Crystal & Space group & System & Method & Remark & Result & measured \\
\hline
TaSrNO$_2$ & Ima2 & - & PBEsol & - & calculated energy gap 0.96 eV & TaSrNO2 (alloy, I4/mcm): band gap 2.16 eV (diffuse reflectance) \\
cubic BAs(110) covered by cubic Pd$_3$Sn(110) & - & - & r²SCAN+rVV10 with HSE06 band edges & this method failed a lab check: a barrier's change between two metals on one substrate & n-type Schottky barrier 1.44 eV; p-type Schottky barrier 0.32 eV & - \\
Ba$_2$TeCl$_2$ & P-3m1 & - & r2SCAN & - & minimum optical phonon frequency ω$_{min}$ at the Γ point (imaginary modes negative) 62.18 1/cm; κ$_l$,avg (300 K) 2.734 W/m·K; phonon thermal conductivity perpendicular to the c-axis at 300 K 2.699 W/m·K; lattice thermal conductivity parallel to c (300 K) 2.803 W/m·K; κ$_l$,avg (300 K, no isotope scattering) 2.755 W/m·K & - \\
BaPtBi & P-6m2 & - & r²SCAN+rVV10 & - & mass per unit volume 9.75 g/cc; ΔE vs. competing phases 10 meV/atom; cohesive energy E$_c$ 4.50 eV/atom; DOS at the Fermi level 0.65 per eV per atom & - \\
CH4 & C2/c & at 4 GPa & rVV10 & - & minimum optical phonon frequency ω$_{min}$ at the Γ point (imaginary modes negative) 118.5 1/cm & - \\
Au$_2$Pd$_2$Hf & C2/m & - & r2SCAN & - & electronic DOS at the Fermi energy 0.43 per eV per atom & - \\
Zr$_6$Sb$_2$N & C2/m & - & PBEsol & - & net spin moment 0.00 μ_B/atom & - \\
MnBi$_2$S$_4$ & Fd-3m & - & r²SCAN+rVV10 & - & splitting between the top valence band and the next same-spin band 0.00 eV & - \\
IrNi$_6$Co$_2$ & C2/m & - & r²SCAN + SOC & - & magnetization due to electron spin 1.07 T & - \\
Ac$_3$SiTe$_2$ & Fddd & - & r²SCAN+rVV10 & - & G-modulus 30 GPa; modulus of elasticity 76 GPa & - \\
MnSbO$_6$P & Pbcn & - & r²SCAN+U & - & hole eff. mass (c direction) 5.0 m₀; hole effective mass along a 48 m₀ & - \\
AlCu$_6$La$_2$ & P-3m1 & - & r2SCAN & - & cell volume per atom 17.4 Å³ per atom & - \\
Pt$_2$NiO$_6$ & P-31m & - & r²SCAN+U & - & phonon band center 387 1/cm; Debye temperature from the mean phonon frequency 743 K; maximum phonon gap width Δω$_{max}$ 114 1/cm; ZPE 72.0 meV/atom; gravimetric heat capacity at constant volume (298 K) 0.302 J/(g K) & - \\
Ir$_{12}$Ba$_7$B$_{12}$ & R-3m & - & r2SCAN & metallic, and in good metals electrons carry most of the heat & B/G ratio 2.51; longitudinal acoustic velocity 4.23 km/s; v$_t$ 2.16 km/s; mean sound speed 2.42 km/s; Debye temperature T$_D$ 273 K; minimum lattice contribution to the thermal conductivity 0.68 W/m·K & - \\
NiTi$_{10}$Sb$_5$ & I422 & - & r2SCAN & - & color coordinate L* 72; a* 2; b* 2; C*$_{ab}$ 3 & - \\
MgGe$_2$O$_5$ & Cmcm & - & r2SCAN & - & maximum directional lattice thermal conductivity at 300 K from the Boltzmann transport equation with r2SCAN 7.16 W/m·K & - \\